At the r²SCAN level, Ag2Au3Zn4 in #12 shows a width of hyperbolic range of 0.00 eV and a mean interband ε2 from 800 to 2500 nm of 27.

According to r²SCAN, La2B3C2 in #65 has a mean interband ε2 from 800 to 2500 nm of 13.

According to HSE06, BaBF5 in #31 (+1.5% biaxial strain in the (001) plane) has a longest distance from B to its first shell of neighbours of 1.417 Å.

At the r²SCAN level, α-NbO2 shows a thermal pressure at 300 K (a) of 1.3 MPa/K, a thermal pressure at 300 K (b) of 1.3 MPa/K and a thermal pressure at 300 K (c) of 1.9 MPa/K.

According to r²SCAN, CrPd2Pt in #123 has a states at the Fermi level of 1.22 per eV per atom.

At the r²SCAN level, Hf3CoAl3Si2 in #189 shows a states at the Fermi level of 0.43 per eV per atom.

According to r²SCAN, V7Si in #139 has an elastic constant (C11) of 281 GPa, an elastic constant (C12) of 155 GPa, an elastic constant (C13) of 159 GPa, an elastic constant (C33) of 272 GPa, an elastic constant (C44) of 47.7 GPa and an elastic constant (C66) of 63.0 GPa.

At the BEEF-vdW level, BN in #42 (remark: doubtful: it relaxed to a cell whose proportions differ from the given one's by over 8%) shows a volume of 10.0 Å³/atom. Measurements on BN (F-43m) find a volume of 5.91 Å³/atom (diffraction).